Calculated properties

r2SCAN+rVV10 predicts that CrSb2S6 (space group C2/m, #12) (remark: without LO-TO splitting) has a highest-frequency Γ mode without LO–TO splitting of 364 cm^-1.

r2SCAN meta-GGA predicts that MgZrN2 (space group R-3m, #166) has a lowest zone-centre optic mode frequency (negative when imaginary) of 164.7 cm^-1, an average κL at 300 K of 16.83 W/m·K, an in-plane (⊥ c) lattice thermal conductivity at 300 K of 19.36 W/m·K, a lattice contribution to the c-axis thermal conductivity at 300 K of 11.77 W/m·K and a directionally averaged lattice thermal conductivity at 300 K without isotope scattering of 17.42 W/m·K.

r2SCAN+U+rVV10 shifted to the HSE06 gap predicts that TiCl3 (space group P-1, #2) has a static refractive index n(0) of 1.93, a high-frequency relative permittivity of 3.74, an index of refraction n for 589 nm light of 2.00, an optical anisotropy Δn in the long-wavelength limit of 0.138, a refractive-index anisotropy at 589 nm of 0.187 and a direct absorption edge (α = 1 μm⁻¹) of 2.66 eV. Experimentally, TiCl3 (P63/mcm) has a refractive index of 1.85 (at 700 nm, optical interference during film growth).

PET-MAD-S 1.6 (machine-learned potential) gives PtCu2Sn2 (space group P-6m2) a lowest zone-centre optic mode frequency (negative when imaginary) of 41.68 cm^-1.

r2SCAN meta-GGA predicts that Hf4IrCu3 (space group Pmmm, #47) has an average partial charge on hafnium by Bader partitioning of 1.44 e, an average partial charge on iridium by Bader partitioning of -2.20 e and an average partial charge on copper by Bader partitioning of -1.18 e.

PET-OMAD-S (machine-learned potential) gives HfScRu (space group Pmma, #51) (SL with (m, n) = (2, 2)) a Hill shear modulus of 54.68 GPa, a polycrystalline Young's modulus (Hill) of 140.1 GPa, a Poisson's ratio (Voigt–Reuss–Hill average) of 0.281, a speed of sound (longitudinal, polycrystalline) of 4.285 km s⁻¹, a transverse elastic wave velocity in the polycrystal of 2.365 km s⁻¹ and a Debye temperature (elastic) of 297.3 K.

r2SCAN meta-GGA predicts that Li6TlIrO6 (space group R-3m) has a theoretical VBM–CBM gap of 0.28 eV.

DFT (PBEsol) gives Ti6InGa (space group P-6m2, #187) a mean atomic volume of 16.6 Å3/atom.

r2SCAN meta-GGA gives Si2CGe (space group Pmm2, #25) a mean atomic volume of 15.5 Å3/atom.

r2SCAN meta-GGA gives LaYO3 (space group P2_1/m, #11) an average partial charge on lanthanum by Bader partitioning of 2.14 e, an average partial charge on yttrium by Bader partitioning of 2.14 e and an average partial charge on oxygen by Bader partitioning of -1.43 e.

r2SCAN meta-GGA gives lisitsynite (KSi2BO6) an electron occupation of the 2p subshell per oxygen atom of 5.1 and an occupied O 2p band center relative to the valence band maximum of -2.86 eV.

r2SCAN meta-GGA predicts that Ti2AgZn3 (space group P4/mmm, #123) has a Re εr at 633 nm wavelength of -4.9 and an imaginary part of the relative permittivity at 633 nm of 18.

r2SCAN meta-GGA gives Zr2TiNi3PdAs4 (space group Pm, #6) a density of states at the Fermi level of 0.20 per eV per atom.

r2SCAN+U gives MnP4O12 (space group Pbcn, #60) an electron effective mass of 13.00 m_0.

r2SCAN+SOC predicts that electrons in BaAl2O4 (space group Ama2, #40) has a peak τ-scaled power factor σS²/τ at 300 K of 2.8 ×10¹⁰ W/(m K² s), a peak τ-scaled power factor σS²/τ at 600 K of 7.8 ×10¹⁰ W/(m K² s) and a peak τ-scaled power factor σS²/τ at 900 K of 14 ×10¹⁰ W/(m K² s).

r2SCAN meta-GGA predicts that A15 Mo3Si (space group Pm-3n) has a pressure coefficient of the highest-frequency mode of 2.5 cm-1/GPa, a −d ln ω_max/d ln V of 1.97, a lowest mode Grüneisen constant from 50 cm-1 upwards of 1.5 and a B of 264 GPa.

r2SCAN meta-GGA predicts that Fe5Ir3 (space group Cmmm, #65) has an average partial charge on iron by Bader partitioning of 0.59 e and an average partial charge on iridium by Bader partitioning of -0.98 e.

r2SCAN meta-GGA predicts that Fe2Ir (space group C2/m) (remark: metallic, and in good metals electrons carry most of the heat) has a bulk modulus divided by modulus of rigidity of 2.62, a longitudinal sound velocity of 4.94 km s⁻¹, a transverse speed of sound of 2.48 km s⁻¹, a Debye-averaged speed of sound of 2.79 km s⁻¹, a Debye temperature of 354 K and a lower limit of lattice thermal conductivity of 1.0 W/m·K.

r2SCAN meta-GGA predicts that MgWB4 (space group P6/mmm) has a reflectance dip wavelength of 480 nm and a dip reflectance of 40 %.

r2SCAN+rVV10 gives K3Te2S (space group P-62m, #189) an electric field gradient (EFG) Vzz at tellurium nuclei of 86.9 ×10²¹ V/m², a Te quadrupolar asymmetry parameter ηQ of 0.00, an electric field gradient (EFG) Vzz at sulfur nuclei of 28.8 ×10²¹ V/m², a S quadrupolar asymmetry parameter ηQ of 0.00, an abs(CQ) for S of 48.3 MHz and a max. NQR freq. (S) of 24.2 MHz.

r2SCAN+U predicts that Cu2Nb4O11 (space group P2_1, #4) has a formation enthalpy of -2.53 eV atom⁻¹.

r2SCAN meta-GGA predicts that NiCu6Zn (space group P4/mmm) has a modulus of rigidity (G) of 57.9 GPa, a tensile modulus of 155 GPa, a Poisson's ratio of 0.34, a density ρ of 9.12 g/cc, a bulk modulus (K) of 164 GPa and a universal elastic anisotropy index of 2.0.

r2SCAN+rVV10 with HSE06 band edges predicts that SrNb6O16(010) deposited on Bi2Se3O10(100) has a valence-band edge of SrNb6O16 above that of Bi2Se3O10 of 0.317 eV and a conduction-band edge of SrNb6O16 above that of Bi2Se3O10 of -1.23 eV.

r2SCAN with HSE06 band edges gives interstitial Li in monoclinic Dy2O3 (space group C2/m) (in the growth that favours it most) (remark: further charges may be stable) an E_f(q = +1, EF = E_VBM) of -3.27 eV.